Computed values

Q: What does an estimate of Ce³⁺'s light (PBEsol ΔSCF and a learned potential's force constants, scaled to measurement) give for Ba2CaZrH2O4 in P4/mbm?
A: The est. Ce(III) 5d-to-4f transition energy in emission is 0.88 eV.

Q: What does Meep, on r2SCAN with the gap of HSE06 give for YWB4 in Pbam?
A: The polarization contrast ratio of the wire grid at a wavelength of 248 nm is 39.4 dB and the TM transmittance of the wire grid at 248 nm is 42 %.

Q: What does r2SCAN give for hcp Fe?
A: The Fe 3d partial density of states at the Fermi level per eV per Fe atom is 0.87.

Task: estimate the HSE06 result for RbUO3Cl in P21/m.
Answer: theoretical VBM–CBM gap 3.8 eV

Task: estimate the r2SCAN+rVV10 result for Cs2(N3)Br in P4/mbm.
Answer: theoretical VBM–CBM gap 4.4 eV

Task: estimate the PET-OMat-S+D3(BJ) (machine-learned potential) result for Ba2Er2O5 in C2/m.
Answer: volume 17 A^3/atom

Q: What does PET-OMAD-S (machine-learned potential) give for Ti6Ga2As in P-62m?
A: The enthalpy of formation is -0.6 eV atom⁻¹.

Task: estimate the r2SCAN result for Li2MgBr4 in Cmmm.
Answer: zz component of the Li electric-field-gradient tensor in its principal axis system 0.00 ×10²¹ V/m², zz component of the Mg electric-field-gradient tensor in its principal axis system 0.126 ×10²¹ V/m², EFG asymmetry (Mg) 0.16, Mg quadrupolar coupling magnitude 0.607 MHz and max. NQR freq. (Mg) 0.181 MHz